Calculated properties

[PET-MAD-S 1.6 (machine-learned potential)] NaClF6 (R-3, rhombohedral): lowest Γ-point phonon frequency excluding acoustic modes (imaginary reported as negative) = 19.08 cm⁻¹
[DFT (PBEsol)] Al2PtNi (P4/mmm, tetragonal), under uniaxial strain of +1.6% in the [001] direction: lowest Γ-point phonon frequency excluding acoustic modes (imaginary reported as negative) = 101.3 cm⁻¹
[r2SCAN meta-GGA] A15 Ti3Ir (Pm-3n), +3.6% biaxial strain in the (001) plane: lowest Γ-point phonon frequency excluding acoustic modes (imaginary reported as negative) = 108.1 cm⁻¹
[DFT (PBEsol)] MgGePAs (I212121, orthorhombic): lowest Γ-point phonon frequency excluding acoustic modes (imaginary reported as negative) = 79.50 cm⁻¹
[DFT (PBEsol)] GeO2 (Ima2, orthorhombic), under uniaxial strain of +2% in the [100] direction: lowest Γ-point phonon frequency excluding acoustic modes (imaginary reported as negative) = 74.73 cm⁻¹, orientationally averaged electronic relative permittivity ε_r,∞ = 2.491, zero-frequency electronic refractive index (directional average) = 1.578 [expt.: unstrained GeO2 (P42/mnm): electronic permittivity 4.1 (in the basal plane); unstrained GeO2 (quartz, P3121): refractive index 1.735]
[r2SCAN meta-GGA] B2NP (I-42d, tetragonal), under uniaxial strain of -1% in the [100] direction: lowest Γ-point phonon frequency excluding acoustic modes (imaginary reported as negative) = 412.5 cm⁻¹, mean κ_lat (T = 300 K) = 193.1 W m-1 K-1, lattice thermal conductivity κ_⊥ (normal to c) at room temperature = 199.5 W m-1 K-1, phonon thermal conductivity along the c-axis at room temperature = 180.2 W m-1 K-1, mean phonon thermal conductivity κ_ph at room temperature, excluding phonon-isotope scattering = 208.3 W m-1 K-1
[PET-OMat-S (machine-learned potential)] AgCu4Au (F-43m, cubic), with the lattice vectors of AuCu4In: lowest Γ-point phonon frequency excluding acoustic modes (imaginary reported as negative) = 49.36 cm⁻¹
[DFT (PBEsol)] BaSrHf3Se8 (Cm), on the lattice of BaSrHf3S8: lowest Γ-point phonon frequency excluding acoustic modes (imaginary reported as negative) = 42.27 cm⁻¹
[r2SCAN meta-GGA] rhombohedral CsGeBr3 (R3m, rhombohedral): lowest Γ-point phonon frequency excluding acoustic modes (imaginary reported as negative) = 29.60 cm⁻¹
[PET-OMAD-S (machine-learned potential)] Ca2Rh3As (R-3m), -1% biaxial strain in the (0001) plane: lowest Γ-point phonon frequency excluding acoustic modes (imaginary reported as negative) = 98.13 cm⁻¹
[PET-OMAD-S (machine-learned potential)] NbTi4HfN6 (P4/mmm, tetragonal): lowest Γ-point phonon frequency excluding acoustic modes (imaginary reported as negative) = -43.06 cm⁻¹
[DFT (PBEsol)] NbYSe4 (C2/c, monoclinic), under biaxial strain of +2% in the (010) plane: lowest Γ-point phonon frequency excluding acoustic modes (imaginary reported as negative) = 45.90 cm⁻¹
[DFT (PBEsol)] HfThF8 (I-4m2): lowest Γ-point phonon frequency excluding acoustic modes (imaginary reported as negative) = 65.18 cm⁻¹, orientationally averaged electronic relative permittivity ε_r,∞ = 2.591, zero-frequency electronic refractive index (directional average) = 1.610, n_e − n_o = -0.100
[HSE06 hybrid DFT] AlGaO2 (R-3m, rhombohedral), under uniaxial strain of +2.4% in the [1-100] direction: lowest Γ-point phonon frequency excluding acoustic modes (imaginary reported as negative) = 114.5 cm⁻¹
[DFT (PBEsol)] IrCa2B (R3m, rhombohedral): lowest Γ-point phonon frequency excluding acoustic modes (imaginary reported as negative) = 102.0 cm⁻¹, ρ_ph(300 K) in the ab plane = 14.85 μΩ-cm, 300 K lattice-scattering resistivity along c = 43.61 μΩ-cm, electron-phonon coupling constant λ = 0.318, electron mean free path λ (300 K) = 10.80 nm
[r²SCAN+D3(BJ)] AuGaTe2 (P1), -1% biaxial strain in the (001) plane: lowest Γ-point phonon frequency excluding acoustic modes (imaginary reported as negative) = 27.03 cm⁻¹
[DFT (PBEsol)] PtCsF6 (R-3m, rhombohedral): lowest Γ-point phonon frequency excluding acoustic modes (imaginary reported as negative) = -27.05 cm⁻¹
[DFT (PBEsol)] Zn3CdSe3Te (Cm, monoclinic), under uniaxial strain of -3% in the [001] direction: lowest Γ-point phonon frequency excluding acoustic modes (imaginary reported as negative) = 29.07 cm⁻¹
[PET-OMAD-S (machine-learned potential)] ZnIn2Se4 (P-42m): lowest Γ-point phonon frequency excluding acoustic modes (imaginary reported as negative) = 55.30 cm⁻¹, mean κ_lat (T = 300 K) = 5.128 W m-1 K-1, lattice thermal conductivity κ_⊥ (normal to c) at room temperature = 5.215 W m-1 K-1, phonon thermal conductivity along the c-axis at room temperature = 4.952 W m-1 K-1, mean phonon thermal conductivity κ_ph at room temperature, excluding phonon-isotope scattering = 5.231 W m-1 K-1
[DFT (PBEsol)] InAuPt (Imma, orthorhombic): lowest Γ-point phonon frequency excluding acoustic modes (imaginary reported as negative) = 36.76 cm⁻¹
[PET-OMat-S (machine-learned potential)] AgIrY2C (P4/mmm, tetragonal): lowest Γ-point phonon frequency excluding acoustic modes (imaginary reported as negative) = 46.97 cm⁻¹
[HSE06 hybrid DFT] FeB (Cmcm, orthorhombic) (remark: doubtful): lowest Γ-point phonon frequency excluding acoustic modes (imaginary reported as negative) = 204.3 cm⁻¹
[MACE-MPA-0 (machine-learned potential)] SnGe11Si2 (R3m, rhombohedral): lowest Γ-point phonon frequency excluding acoustic modes (imaginary reported as negative) = 33.67 cm⁻¹
[rigid-ion Morse (force field)] rhombohedral Ca3SiO5 (R3m), -3.6% biaxial strain in the (10-10) plane: lowest Γ-point phonon frequency excluding acoustic modes (imaginary reported as negative) = -84.86 cm⁻¹
[GFN1-xTB (tight binding)] Pb4SSe2Te (R3m, rhombohedral), P = 3 GPa: lowest Γ-point phonon frequency excluding acoustic modes (imaginary reported as negative) = 30.31 cm⁻¹
[SevenNet-l3i5 (machine-learned potential)] Zr6RuGa2 (P-62m): lowest Γ-point phonon frequency excluding acoustic modes (imaginary reported as negative) = 74.38 cm⁻¹
[r2SCAN meta-GGA] cubic CaF2: lowest Γ-point phonon frequency excluding acoustic modes (imaginary reported as negative) = 262.1 cm⁻¹, orientationally averaged electronic relative permittivity ε_r,∞ = 2.192, zero-frequency electronic refractive index (directional average) = 1.480, n_e − n_o = 0.000 [expt.: electronic permittivity 2.04, refractive index 1.4 (at 4000 nm); CaF2 (Fm-3m): size of the birefringence 0.0025 (evaporated film, from columnar microstructure, optic axis normal to film)]
[r2SCAN meta-GGA] Mn3Si (Fm-3m, cubic) (remark: doubtful): lowest Γ-point phonon frequency excluding acoustic modes (imaginary reported as negative) = 280.2 cm⁻¹
[r²SCAN+D3(BJ)-ATM] YSeO3F (P21/m, monoclinic), +1.5% [100] uniaxial strain, lateral dimensions fixed: lowest Γ-point phonon frequency excluding acoustic modes (imaginary reported as negative) = 48.56 cm⁻¹, orientationally averaged electronic relative permittivity ε_r,∞ = 2.811, zero-frequency electronic refractive index (directional average) = 1.677
[DFT (PBEsol)] Ga2In2BAs5 (I-4m2, tetragonal): lowest Γ-point phonon frequency excluding acoustic modes (imaginary reported as negative) = 43.24 cm⁻¹
[r2SCAN meta-GGA] BiSnAu (P3m1, trigonal): lowest Γ-point phonon frequency excluding acoustic modes (imaginary reported as negative) = 73.90 cm⁻¹
[MACE-MPA-0 (machine-learned potential)] HfZrV10 (C2/m), -1.6% biaxial strain in the (001) plane: lowest Γ-point phonon frequency excluding acoustic modes (imaginary reported as negative) = 75.49 cm⁻¹